DFT results

compound; space group; system; experiment; theory; result
NaI; Fm-3m; -; linear thermal expansion coefficient = 48 10⁻⁶/K (NaCl type), Grüneisen parameter = 1.71 (283 K), heat capacity = 52.1 J/(mol K) (298.15 K, evaluated compilation), standard entropy = 98.5 J/(mol K) (298 K); DFT-LDA; "average linear thermal expansion coefficient at 300 K 36.52 10⁻⁶/K; Grüneisen coefficient at a temperature of 300 K 1.735; CP(T = 300 K) 51.58 J/(mol K); entropy at 298.15 K 94.24 J/(mol K)"
khatyrkite (Al2Cu); -; at 6 GPa; Al2Cu (I4/mcm) at ambient pressure: linear thermal expansion coefficient = 16.1 10⁻⁶/K, heat capacity = 73.56 J/(mol K) (290 to 373 K, mean over 17-100 C); PET-OMAD-S (machine-learned potential); "frequency of the lowest Γ-point optical mode (negative values denote imaginary frequencies) 145.0 cm^-1; average linear thermal expansion coefficient at 300 K 12.92 10⁻⁶/K; basal-plane linear expansion coefficient α⊥ at 300 K 12.19 10⁻⁶/K; linear thermal expansion coefficient parallel to the c axis at 300 K 14.38 10⁻⁶/K; Grüneisen coefficient at a temperature of 300 K 1.835; CP(T = 300 K) 69.24 J/(mol K)"
LiPt; P-6m2; -; -; DFT (PBEsol); entropy at 298.15 K 56.86 J/(mol K)
NdCo2B2; P2_1/c; -; -; r2SCAN, quasi-harmonic to first order, at constant pressure, with the electrons' part, if any; heat capacity at constant pressure at 300 K (r2SCAN) 102.0 J/(mol K)
YRu2Si2; Fmmm; -; -; PET-OMAD-S (machine-learned potential); "average linear thermal expansion coefficient at 300 K 7.812 10⁻⁶/K; Grüneisen coefficient at a temperature of 300 K 1.523; CP(T = 300 K) 111.30 J/(mol K); entropy at 298.15 K 131.50 J/(mol K)"
otavite (CdCO3); R-3c; -; linear thermal expansion coefficient = 18.98 10⁻⁶/K (calcite type, along c, 298 K), heat capacity = 82.4 J/(mol K) (298 K), standard entropy = 25.2 cal/(mol K) (298 K); DFT (PBEsol); "frequency of the lowest Γ-point optical mode (negative values denote imaginary frequencies) 89.09 cm^-1; average linear thermal expansion coefficient at 300 K 8.276 10⁻⁶/K; Grüneisen coefficient at a temperature of 300 K 1.013; CP(T = 300 K) 81.85 J/(mol K); entropy at 298.15 K 98.05 J/(mol K)"
BaCdTl3; I4mm; element: Ba; -; a learned potential, harmonic, on a structure that the potential relaxed and DFT didn't; "edge ratio ν_high/ν_low of the lowest-lying vibrational band gap predicted by an ML potential (1 for a gapless spectrum) 1.22; EZP (ML potential) 13.0 meV per atom; vibrational entropy at 298 K from a machine-learning potential 278.5 J/(mol K); average vibrational frequency of Ba from a machine-learning potential 62 cm^-1; MLIP-predicted per-axis RMS thermal displacement of Ba atoms at 298 K 0.137 angstrom"
Nowotny–Juza LiZnAs; -; -; -; DFT (PBEsol); "average linear thermal expansion coefficient at 300 K 16.47 10⁻⁶/K; Grüneisen coefficient at a temperature of 300 K 1.350; CP(T = 300 K) 69.30 J/(mol K); entropy at 298.15 K 89.52 J/(mol K)"
AlB2-type ScB2; P6/mmm; -; linear thermal expansion coefficient = 7.1 10⁻⁶/K (293 to 873 K, average over directions), linear thermal expansion coefficient = 7.6 10⁻⁶/K (AlB2 type, along c, 293 to 873 K, X-ray diffraction); DFT (PBEsol); "frequency of the lowest Γ-point optical mode (negative values denote imaginary frequencies) 427.5 cm^-1; average linear thermal expansion coefficient at 300 K 5.654 10⁻⁶/K; basal-plane linear expansion coefficient α⊥ at 300 K 4.321 10⁻⁶/K; linear thermal expansion coefficient parallel to the c axis at 300 K 8.320 10⁻⁶/K; Grüneisen coefficient at a temperature of 300 K 1.240; CP(T = 300 K) 48.87 J/(mol K)"
Ba2AsH; R-3m; temperature: 300; -; PET-OMat, anharmonic (SCPH), at 300 K, on a structure that the potential relaxed and DFT didn't; "volume at 300 K from SCPH with a machine-learned potential 34.52 Å^3/atom; SCPH vibrational entropy S_vib at 300 K (MLIP) 161.2 J/(mol K)"
bcc V; -; -; linear thermal expansion coefficient = 8.3 10⁻⁶/K (286 to 373 K), Grüneisen parameter = 1.3 (295 K, from tabulated expansion), heat capacity = 25 J/(mol K) (bcc, 298 K), standard entropy = 7.01 cal/(mol K) (298 K); DFT (PBEsol); "average linear thermal expansion coefficient at 300 K 7.942 10⁻⁶/K; Grüneisen coefficient at a temperature of 300 K 1.505; CP(T = 300 K) 24.59 J/(mol K); entropy at 298.15 K 30.06 J/(mol K)"
BeCdSeTe; Pmm2; -; -; DFT (PBEsol); "frequency of the lowest Γ-point optical mode (negative values denote imaginary frequencies) 64.44 cm^-1; average linear thermal expansion coefficient at 300 K 7.339 10⁻⁶/K; Grüneisen coefficient at a temperature of 300 K 0.809; CP(T = 300 K) 91.12 J/(mol K); entropy at 298.15 K 140.44 J/(mol K)"
Rh3TlInSe2; R-3m; temperature: 300; -; PET-OMAD, anharmonic (SCPH), at 300 K (on a structure that the potential relaxed and DFT didn't); "volume at 300 K from SCPH with a machine-learned potential 18.89 Å^3/atom; SCPH vibrational entropy S_vib at 300 K (MLIP) 271.6 J/(mol K)"
BeCu; R-3m; -; -; DFT (PBEsol); "average linear thermal expansion coefficient at 300 K 13.20 10⁻⁶/K; Grüneisen coefficient at a temperature of 300 K 1.696; CP(T = 300 K) 42.18 J/(mol K); entropy at 298.15 K 44.78 J/(mol K)"
Na2LiBeF5; P4/nmm; element: Li; -; a learned potential, harmonic, on a structure that the potential relaxed and DFT didn't; "edge ratio ν_high/ν_low of the lowest-lying vibrational band gap predicted by an ML potential (1 for a gapless spectrum) 1.03; EZP (ML potential) 61.4 meV per atom; vibrational entropy at 298 K from a machine-learning potential 194.4 J/(mol K); average vibrational frequency of Li from a machine-learning potential 346 cm^-1; MLIP-predicted per-axis RMS thermal displacement of Li atoms at 298 K 0.130 angstrom"
Ni3MnO4; R-3m; -; -; PBEsol, harmonic; "ratio of upper to lower edge frequency of the lowest phonon band gap (PBEsol, 1 if no gap) 1; PBEsol zero-point energy 49.4 meV per atom; phonon entropy at 298 K calculated with the PBEsol functional 180.8 J/(mol K); constant-volume heat capacity at 298 K (PBEsol, harmonic approximation) 172.0 J/(mol K)"
YCuS2; P2_1/c; -; -; a learned potential, harmonic, at constant volume, on a structure that the potential relaxed and DFT didn't; constant-volume heat capacity CV at 298 K (MLIP, harmonic approximation) 91.6 J/(mol K)
Mg3Ni5Ga2H3; P4/mmm; element: H; -; a learned potential, harmonic, on a structure that the potential relaxed and DFT didn't; "edge ratio ν_high/ν_low of the lowest-lying vibrational band gap predicted by an ML potential (1 for a gapless spectrum) 1.96; EZP (ML potential) 70.0 meV per atom; vibrational entropy at 298 K from a machine-learning potential 312 J/(mol K); average vibrational frequency of H from a machine-learning potential 1001 cm^-1; MLIP-predicted per-axis RMS thermal displacement of H atoms at 298 K 0.152 angstrom"
Li2Ti3Ag5; P4/nmm; -; -; PET-MAD, quasi-harmonic to first order, at constant pressure (on a structure that the potential relaxed and DFT didn't); Cp at 300 K (MLIP) 237 J/(mol K)
TlNi2S2; I4/mmm; double counting: fixed, kelvin: 600; "TlNi2S2 (I4/mmm): Sommerfeld coefficient = 30.55 mJ/(mol K²) (below 6 K, from the heat capacity, on a single crystal); TlNi2S2 (ThCr2Si2-type tetragonal, I4/mmm): band gap = 0 eV (metallic, no gap)"; PBEsol+DMFT at 600 K with a fixed double counting, paramagnetic; "theoretical paramagnetic-phase band gap from dynamical mean-field theory 0.0 eV; mass enhancement m*/m from DFT+DMFT 1.6; DMFT-calculated electronic heat capacity coefficient per f.u. 16.2 mJ/(mol K²); largest screened local moment along one axis from paramagnetic DMFT 0.2 Bohr magnetons; maximum root-mean-square z component of the instantaneous local moment in DMFT 1.07 Bohr magnetons"
orthorhombic MnP; Pnma; j: 0.38, double counting: fixed, kelvin: 600; MnP (Pnma): band gap = 0 eV (a metal, no gap), Sommerfeld coefficient = 8.3 mJ/(mol K²) (roughly); PBEsol+DMFT at 600 K with J = 0.38 eV and a fixed double counting, paramagnetic; "theoretical paramagnetic-phase band gap from dynamical mean-field theory 0.0 eV; mass enhancement m*/m from DFT+DMFT 1.4; DMFT-calculated electronic heat capacity coefficient per f.u. 8.2 mJ/(mol K²); largest screened local moment along one axis from paramagnetic DMFT 0.4 Bohr magnetons; maximum root-mean-square z component of the instantaneous local moment in DMFT 1.78 Bohr magnetons"
ordered Mg2Si0.75Ge0.25; Pm-3m; -; -; PET-OMAD-S (machine-learned potential); "average linear thermal expansion coefficient at 300 K 14.10 10⁻⁶/K; Grüneisen coefficient at a temperature of 300 K 1.235; CP(T = 300 K) 69.18 J/(mol K); entropy at 298.15 K 80.79 J/(mol K)"
silver subfluoride (Ag2F); P-3m1; -; linear thermal expansion coefficient = 23 10⁻⁶/K (295 K, neutron powder diffraction), linear thermal expansion coefficient = 28 10⁻⁶/K (in the basal plane, 295 K, neutron powder diffraction); PET-OMAD-S (machine-learned potential); "frequency of the lowest Γ-point optical mode (negative values denote imaginary frequencies) 81.38 cm^-1; average linear thermal expansion coefficient at 300 K 21.02 10⁻⁶/K; basal-plane linear expansion coefficient α⊥ at 300 K 26.79 10⁻⁶/K; linear thermal expansion coefficient parallel to the c axis at 300 K 9.486 10⁻⁶/K; Grüneisen coefficient at a temperature of 300 K 2.224; CP(T = 300 K) 74.76 J/(mol K)"
Y3ZrB8; P6/mmm; -; -; DFT (PBEsol); "average linear thermal expansion coefficient at 300 K 5.744 10⁻⁶/K; Grüneisen coefficient at a temperature of 300 K 1.265; CP(T = 300 K) 212.4 J/(mol K); entropy at 298.15 K 171.8 J/(mol K)"